ZnCuV2 (space group Pmma, #51) was studied in r²SCAN, where its bulk resistivity times mean free path along the axis where the product is largest equals 15.6 ×10⁻¹⁶ Ω m².

Within r²SCAN, Zn4Au2La3 (space group C2/m, #12) is found to have a shear modulus of 18.0 GPa, an elastic modulus (E) of 49.6 GPa, a Poisson ratio (ν) of 0.38, a density ρ of 8.57 g/cc, a modulus of hydrostatic compression of 62.3 GPa and a universal anisotropy of 1.6.

Oxygen-site nitrogen (N_O) (site 2 of 2) in SnBaO3 (space group I4/mcm, #140) (1 in 18) was studied in GGA-PBEsol, where its total magnetic moment per cell equals 1 μB and its largest atomic spin magnetic moment equals 0.512 μB.

Within r²SCAN, Y2Mg3 (space group P4/mmm) (remark: metallic, and in good metals electrons carry most of the heat) is found to have a B/G ratio of 1.65, a longitudinal sound velocity of 4.96 km/s, a transverse speed of sound of 2.87 km/s, a mean acoustic wave velocity of 3.19 km/s, a TD of 318 K and a minimum phonon thermal conductivity of 0.67 W/mK.

Ta2SrS5O (space group Cm, #8) (-1% uniaxial strain along [001]) was studied in GGA-PBEsol, where its average volume per atom equals 21.4 Å3/atom.

Hf2SbS (space group R3m, #160) was studied in HSE12s+SOC, where its calculated E_gap equals 0.00 eV.

Within r²SCAN, Ga3ScS6(10-10) surface (space group P-31c, #163) is found to have a specific surface energy of 0.39 J m-2.

ilmenite SnZnO3 (+3% biaxial strain in the (0001) plane, other dimensions held) was studied in GGA-PBEsol (remark: without LO-TO splitting), where its ω_max(Γ) equals 558 cm-1.

Co2Mo3N (space group P4_132, #213) was studied in r²SCAN, where its reflectivity at 450 nm equals 60 %, its reflectivity at 550 nm equals 63 %, its reflectivity at 633 nm equals 63 % and its reflectivity at 650 nm equals 63 %.

Ag2CeS3 (space group Cmmm, #65) was studied in r²SCAN, where its convex hull distance ΔE_hull equals 25 meV atom⁻¹, its atomisation energy per atom equals 4.17 eV/atom and its density ρ equals 5.44 g/cc.

MnCa2O4 (space group I4/mmm, #139) was studied in r²SCAN, where its ⟨μ_spin(Mn)⟩ including induced moments equals 2.94 μB.

Within r²SCAN, WCa3O6 (space group C2/m, #12) is found to have an effective mass of electrons along the crystallographic b axis of 0.74 m_e, an electron effective mass me* at 5° from c of 1.4 m_e and an electron effective mass at 5° from the normal to the bc plane of 8.3 m_e.

OsCuLi4O6 (space group C2, #5) was studied in r²SCAN, where its CBM effective mass equals 2.50 m_e.

AlHgIrTi (space group F-43m, #216) was studied in rVV10, where its min. optical phonon freq. at Γ (imag. as negative) equals 64.16 cm-1.

Within r²SCAN, InPd9Ti2 (space group P4/mmm, #123) is found to have an interband part of Im ε(ω) at a photon energy of 0.5 eV of 31, an interband part of Im ε(ω) at a photon energy of 0.75 eV of 24, an interband part of Im ε(ω) at a photon energy of 1 eV of 32, an interband part of Im ε(ω) at a photon energy of 1.25 eV of 40, an interband part of Im ε(ω) at a photon energy of 1.5 eV of 53 and an interband part of Im ε(ω) at a photon energy of 2 eV of 42.

RhAgLi2Cl6 (space group R3, #146) was studied in r²SCAN, where its shortest Rh–Cl distance equals 2.35 Å, its shortest Li–Cl distance equals 2.50 Å and its shortest Ag–Cl distance equals 2.63 Å.

Within r2SCAN shifted to the HSE06 gap, Tl6Si2O7 (space group P-3, #147) is found to have a calculated onset–gap separation (E_onset − E_gap) of 0.84 eV, an E_onset (direct absorption, α = 10/μm) of 3.67 eV, an absorption coefficient at 589 nm from direct transitions of 0.00 per μm and an ideal solar conversion efficiency of a 0.5 micron thick PV cell without phonon-assisted absorption of 9.2 %.

Within r²SCAN, BaCuAs2 (space group Cmcm) is found to have a reflectance dip wavelength of 490 nm and a minimum reflectance of the dip of 34 %.

CdFe2Te4 (space group I-4) was studied in r²SCAN, where its shear modulus equals 12 GPa and its elastic modulus (E) equals 30 GPa.

GaZnCa6 (space group I4/mmm, #139) was studied in r²SCAN, where its shortest Ca–Ga distance equals 3.17 Å, its shortest Ca–Zn distance equals 3.17 Å and its first-neighbor distance r(Ca–Ca) equals 3.49 Å.

Within r2SCAN with HSE06 band edges, oxygen-site chlorine (Cl_O) in AlLi5O4 (space group Pbca, #61) (site 8c at 0.23 0.24 0.75, in the growth that favours it most) is found to have a formation energy at the VBM for charge state +1 of -2.25 eV.

Within r2SCAN shifted to the HSE06 gap, NaBaPdH3 (space group P63/mmc) is found to have a calculated onset–gap separation (E_onset − E_gap) of 0.55 eV, an E_onset (direct absorption, α = 10/μm) of 3.19 eV, an absorption coefficient at 589 nm from direct transitions of 0.00 per μm and an ideal solar conversion efficiency of a 0.5 micron thick PV cell without phonon-assisted absorption of 4.6 %.

Within HSE, LiNaRb2S2 (space group Ibam, #72) is found to have a calculated Eg^dir of 3.76 eV and a calculated band-gap energy (incl. SOC) of 3.66 eV.

Ca2YMg6 (space group P6/mmm) was studied in r²SCAN, where its shear modulus equals 20.1 GPa, its elastic modulus (E) equals 49.9 GPa, its Poisson ratio (ν) equals 0.24, its density ρ equals 2.07 g/cc, its modulus of hydrostatic compression equals 31.4 GPa and its universal anisotropy equals 0.50.

hexagonal SrAs (10-10)/monoclinic SrBi2O4 (100) was studied in r2SCAN+rVV10 with HSE06 band edges, where its Ev(film) - Ev(substrate) equals 2.23 eV and its Ec(film) - Ec(substrate) equals -0.73 eV.

Within r2SCAN+rVV10, PaHoS4 (space group P2/m, #10) is found to have an effective mass of electrons along the crystallographic b axis of 3.0 m_e, an effective electron mass at 2° to the ab-plane normal of 4.7 m_e and an effective mass mn* for electrons 2° away from the a axis of 10 m_e.

HgCd2ZnSe4 (space group Pmn21) was studied in r2SCAN+rVV10, where its E_form equals -0.62 eV/atom.

Bi2Li2O2SSe (space group P4mm, #99) was studied in rev-vdW-DF2, where its average volume per atom equals 17.1 Å3/atom.

Within vdW-DF-cx, AgLiCs2Br2Cl2 (space group Pmm2, #25) (remark: doubtful: it includes the strain energy of another functional's geometry) is found to have a mixing energy relative to Cs2LiAgBr4 and Cs2LiAgCl4 in the P4mm structure of 10.48 meV atom⁻¹.

Pt6Ti2B (space group Fm-3m, #225) was studied in AM05, where its total magnetic moment per atom equals 0.00 μ_B/atom.

C5H6O7U (space group P21) was studied in r2SCAN+rVV10, where its per-atom electron population of the occupied U(6d) states equals 1.7, its occupied U 6d band centre relative to the VBM equals -3.31 eV, its per-atom electron population of the occupied U(5f) states equals 2.6, its occupied U 5f band centre relative to the VBM equals -1.37 eV, its per-atom electron population of the occupied H(1s) states equals 0.7 and its occupied H 1s band centre relative to the VBM equals -4.56 eV.

α-SrSiO3 (gap: HSE06, wavelength: 589, thickness: 500) was studied in r2SCAN with independent particles and HSE06's gap, at long wavelengths, where its zero-frequency IPA refractive index n(0) equals 1.61 and its independent-particle birefringence Δn in the long-wavelength limit equals 0.026. Measurements on it find a refractive index of 1.596 (at 656 nm, least principal value, immersion method).